First-principles data

Mn3WO6(12-32) surface (R-3, rhombohedral) by r2SCAN+U => surface energy 0.94 J m⁻²
La3Cu3BiSb3 (R3c), temperature: 300 by DFT (r2SCAN) => κL along the highest-κ direction at 300 K (r2SCAN, BTE) 2.43 W/mK, isotopically pure average lattice thermal conductivity at 300 K (r2SCAN, BTE) 2.24 W/mK, four-phonon contribution to the total scattering rate of heat-carrying phonons at 300 K (BTE, r2SCAN) 5.8 %, κ-weighted median phonon MFP (r2SCAN, BTE, 300 K) 28.5 nm, phononic thermal conductivity κph parallel to the crystallographic a axis at 300 K from the BTE at the r2SCAN level 2.13 W/mK, BTE-calculated b-direction phonon thermal conductivity κph at 300 K in r2SCAN 2.13 W/mK
amorphous Ge0.3333O0.6667, In_{Ge} center, site-averaged, EF at the VBM, chemical potentials from tetragonal In and elemental Ge by DFT (r2SCAN) (remark: the same calculation in HSE06 failed its lab check; a learned potential made the glass; only 2 of 6 sites gave a value) => defect formation enthalpy in charge state -2 8.81 eV
SrRh2B2 (Fddd, orthorhombic) by DFT (r2SCAN) => average volume per atom 15.1 Å³ per atom [experiment: volume 15.02 Å³/atom (diffraction)]
fergusonite yttrium orthoniobate, Y_{Nb} center by r2SCAN with HSE06 band edges (remark: further charges may be stable) => 300 K emission peak width (FWHM) for capture of a CBM electron by the -1 charge state 0.65 eV
CaLa2Cr2Ti2O12 (C2, monoclinic) by r2SCAN+U => mean atomic spin moment of chromium including its induced spin density 2 Bohr magnetons
La6SbTe3S2 (C2/m, monoclinic) by r2SCAN+rVV10 => occupied S 3p band center relative to the Fermi level -4.68 eV
AgAlSeS (Cc, monoclinic) by HSEsol => enthalpy of formation -0.82 eV/atom
BaHgPuTe3 (P21/m, monoclinic) by r2SCAN+rVV10 => unsigned on-site spin magnetic moment (Pu, w/ SOC) 4.76 Bohr magnetons
Cu3TaTe2S2 (Cmm2, orthorhombic) by hybrid DFT (HSE06) => calculated smallest direct band-gap energy Eg,dir 2.46 eV, calculated E_gap with SO coupling 1.86 eV, calculated direct band gap with SOC 2.45 eV
Fe3Ga2, (10-11) film, about 8 Å thick, with Ru for the outermost Fe by hybrid DFT (HSE06) => density of states N(E) averaged over approximately EF ± 0.2 eV 0.323 states/eV per atom, spin polarisation in the vicinity of the Fermi level -3.05 %, maximum local spin moment 2.900 Bohr magnetons
YScBi2O8 (P2, monoclinic) by mTASK (remark: doubtful) => harmonic mean of the directional hole effective masses 2.648 mₑ
K6BaI8 (Fm-3m, cubic) by hybrid DFT (HSE06) => calculated bandgap energy 5.11 eV
Ca2GaTe4 (P21/m, monoclinic) by DFT (r2SCAN) => average volume per atom 31.3 Å³ per atom
La2FeZnN (P4/mmm, tetragonal) by DFT (r2SCAN) => ε1 at 633 nm -3.8, dielectric loss factor ε″ at 633 nm wavelength 13
Na4HCl2Br (P2/m) by vdW-DF3-opt2 => calculated bandgap energy 3.89 eV
Sc3HfNi2 (Pmc21) by DFT (r2SCAN) => average Bader volume per Sc atom 12.5 Å^3, average Bader volume per Hf atom 18.7 Å^3, average Bader volume per Ni atom 27.1 Å^3
BaMg2N2 (I4/mmm) by DFT (r2SCAN) => effective mass of electrons in the (001) plane 0.47 mₑ, c-axis electron effective mass 7.7 mₑ
3C-carborundum, La_{Si} center by r2SCAN with HSE06 band edges => (0/−) charge transition level above the VBM 1.53 eV, (0/−) charge transition level below the CBM 0.70 eV
Be2Sn2AsP3 (C2, monoclinic) by DFT (r2SCAN) (remark: signs depend on the cell's orientation) => 63 component of the linear electro-optic tensor r -0.33 pm/V, 22 component of the linear electro-optic tensor r 0.07 pm/V
ZrCo4Ge6 (I-42m, tetragonal) by DFT (r2SCAN) => worst-axis resistivity scaling figure of merit ρ0 × λ 29.5 ×10⁻¹⁶ Ω m², charge-current spin polarization Pj 19 %
PdTe2 (P-3m1), -1.5% uniaxial strain along [0001] by PET-OMat-S (machine-learned potential) => lowest zone-centre optic mode frequency (negative when imaginary) 73.75 cm⁻¹
Rh3Zn2Si2 (R-3m, rhombohedral) by DFT (r2SCAN) => intraband plasma frequency 5.62 eV, square root of the mean-square Fermi velocity 6.15 ×10⁵ m/s, product of electrical resistivity ρ and carrier mean free path λ 10.9 ×10⁻¹⁶ Ω m², lowest plasma frequency ωp 4.43 eV, maximum plasma frequency 6.13 eV, product of bulk resistivity and mean free path (ρ0λ) along the optimal axis 8.87 ×10⁻¹⁶ Ω m²
LiCl·H2O (Cmcm, orthorhombic), Cl_{O} center, in the growth regime where the defect forms most readily by r2SCAN with HSE06 band edges => formation energy (EF = Eg/2) 2.91 eV